Computed values

Compound	Symmetry	System	measured	Theory	Remark	Result
beta-SiC	-	-	smallest direct gap = 6.0 eV (cubic, 300 K)	PBE	-	calculated smallest direct gap 4.527 eV
Z phase (CrNbN)	-	-	-	LDA	-	density 8.23 g/cm³; states at Fermi level 0.38 per eV per atom
CaCuGa	Pnma	-	-	r2SCAN	-	density 4.97 g/cm³; energy above competing phases 0 meV/atom; cohesive energy 3.32 eV/atom; states at Fermi level 0.41 per eV per atom
α-GeTe	R3m	-3% uniaxial strain along [1-100]	unstrained GeTe (Fm-3m): volume = 27.27 Å³/atom (diffraction)	PBE	-	volume 29.0 Å³/atom
CsAu2As	R-3m	-	-	r2SCAN	-	volume 37.6 Å³/atom
GePdSi	P4/nmm	-	-	MACE-MPA-0 (machine-learned potential)	-	lowest optical phonon at the zone centre (negative if imaginary) -143.7 cm⁻¹
KNi2S3	P-3m1	-	-	PBEsol, on the structure from r²SCAN, of the electrons alone, at long wavelengths	-	refractive index in PBEsol 3.689; birefringence in PBEsol 2.136
V4Sb2H	I4/mmm	double counting: fixed, kelvin: 600	-	PBEsol+DMFT at 600 K with a fixed double counting, paramagnetic	-	paramagnet's gap by DMFT 0.0 eV; mass enhancement by DMFT 1.7; electronic heat capacity coefficient γ by DMFT, per formula unit 20.5 mJ/(mol K²); paramagnet's largest lasting local moment along one axis by DMFT 0.8 μB; largest instantaneous local moment along one axis by DMFT 2.12 μB
Rb₂Ti₂O₅	C2/m	-	-	HSE06, of the electrons alone, at long wavelengths	-	birefringence 0.069; refractive index 1.785
In₂SiSe₄	I222	-	-	r²SCAN+rVV10	-	density 4.73 g/cm³; energy above competing phases 99 meV/atom; cohesive energy 3.52 eV/atom
cubic GaN, doped with 10^15.7 cm⁻³ Mg, grown at 800 °C with anion share 1 and 10^−1 bar of hydrogen, annealed at 800 °C	-	-	-	r²SCAN	hydrogen from H2 or its compound with the anion, whichever gives it the lower chemical potential	Fermi level at 300 K 0.256 eV; acceptor level 0.127 eV
AlCu	Pmmn	fixed PtCu cell	-	PBEsol	-	mean distance to the nearest neighbour 2.554 Å; mean distance from the Al site to its 12 nearest neighbours 2.684 Å